DFT results

Formula	Space group	System	Method	Volume per atom [A^3/atom]	experiment
BaPrCuS3	Pnma	-	r²SCAN+rVV10	24	-
In3TaS4	I-43m	-	DFT-r2SCAN	28	-
MnCoC2	Pm	-	DFT-r2SCAN	8	-
dipotassium disulfide	P-6m2	-	PET-MAD-S 1.6 (machine-learned potential)	30	-
As4SeO7	P-1	-	MACE-MPA-0+D3(BJ) (machine-learned potential)	17	-
CdTeS (S content 74.3%)	F-43m	chemically disordered alloy	r²SCAN+rVV10	27	-
Rb2SnI5	Cm	-	r²SCAN+rVV10	49	-
CrRhSnO6	P42nm	-	r²SCAN+U	11	-
KV3Te3	P-1	-	r²SCAN+rVV10	26	-
ScCoIr2B2	Cccm	+2% biaxial strain in the (010) plane	HSE03	12	-
L12 VRh3	-	+1.2% uniaxial strain along [001]	PET-MAD-S 1.6 (machine-learned potential)	13	unstrained VRh3 (Pm-3m): volume 13.55 Å³/atom (diffraction)
AuIn2	Fm-3m	+0.75% uniaxial strain along [110]	DFT-PBEsol	23	unstrained AuIn2 (Fm-3m): volume 22.91 Å³/atom (diffraction)
KZn4P3	R-3m	-	DFT-r2SCAN	20	volume 20.19 Å³/atom (200 K, diffraction)
LaTiSi3	P6_3/mmc	-	DFT-r2SCAN	19	-
Li4FeW3O12	P2	-	r²SCAN+U	11	-
ordered CrS1.5Se0.5	P3m1	-	PET-OMat-S+D3(BJ) (machine-learned potential)	16	-
Nb6Mg3Ag	Amm2	-	DFT-PBEsol	18	-
WMn2Zn	P4/mmm	-	DFT-PBEsol	13	-
defect stannite ZnGa2Se4	I-42m	-	DFT-PBEsol	23	-
RbNp(SO4)2	P2_1/c	-	r²SCAN+U	14	volume 14.26 Å³/atom (296 K, diffraction)
Ca2Pd6Sn	C2/m	-	DFT-r2SCAN	19	-
Ag3PS4	P-43m	+0.5% biaxial strain in the (111) plane	SOGGA11	25	unstrained Ag3PS4 (Pmn21): volume 21.32 Å³/atom (diffraction)
Ni2CuS6	C2/m	-	rVV10	17	-
In3GaAs3Sb	Pm	+0.75% uniaxial strain along [001]	DFT-HSE06	29	-
strontium chloride	P-3m1	-	DFT (LDA)	29	SrCl2 (Fm-3m): volume 28.30 Å³/atom (diffraction)
ordered In0.5Ga0.5Se	P3m1	at 1.5 GPa	PET-MAD-S 1.6+D3(BJ) (machine-learned potential)	26	-
InSnSb	F-43m	-	revTPSS	30	-
In5AlP5Sb	P3m1	+2% uniaxial strain along [1-100]	DFT-r2SCAN	26	-
AgPb4V3O12	P6_3	-	DFT-HSE06	17	-
beta-K2SO4-type cesium selenate	-	-	r²SCAN+rVV10	21	volume 21.71 Å³/atom (diffraction)
CsIn3Cl8	P-3m1	-	r²SCAN+rVV10	41	-
AgMn6(P3O10)(P2O7)2	P2_1/m	-	r²SCAN+U	12	volume 12.21 Å³/atom (diffraction)